We ran PBE0@PBE on GeN₂Zn (R-3m, No. 166) and found that its computed band gap is 2.53 eV. Measurements on GeN2Zn (Pna21) find a band gap of 3.2 eV (powder, diffuse reflectance at room temperature).
We ran HSE06 on CdRbSb (P6₃/mmc, No. 194) and found that its computed band gap is 0.75 eV.
We ran r²SCAN on CaO₄Tc (I4₁/a, No. 88) and found that its computed band gap is 0.38 eV.
When GeSiSn₂ (P-4m2, No. 115) is calculated with B3LYP, the computed band gap is 1.00 eV.
We ran PBE on 2H-CSi (P6₃mc, No. 186) (at p = 10 GPa) and found that its computed band gap is 2.27 eV. In the lab, CSi (2H, P63mc) at ambient pressure shows a band gap of 3.2 eV.
When the (11-20) surface of Ga2PAs (P3m1) (7.8 Å film) is calculated with HSE06@PBE, the computed band gap is 2.17 eV. In experiments on bulk GaP0.5As0.5 (alloy, F-43m), the band gap is 2.05 eV.
We ran GW (G₀W₀@PBE) on AlAsBN (P3m1, No. 156) and found that its computed band gap is 1.29 eV.
We ran HSE06@PBE on BeTe (F-43m) and found that its computed band gap is 2.57 eV. In the lab, BeTe (F-43m) shows a band gap of 2.8 eV (indirect).
When BaBiMn₂Sb (Cmcm, No. 63) is calculated with HSE06, the computed band gap is 0.79 eV.
When BeSiO3 (Cc) is calculated with DD-r2SCANH, the computed band gap is 9.97 eV.
We ran HSE06@PBE on monoclinic Ge₂In₂O₇ (110) (slab thickness = 10.6 Å) (remark: doubtful: the step to a band edge, which was taken from another method's bands, may not hold here) and found that its computed band gap is 3.20 eV. As measured, bulk Ge2In2O7 (C2/m) has a band gap of 4.43 eV.
When GeH₃Rb (R3m, No. 160) is calculated with HSE06, the computed band gap is 2.72 eV.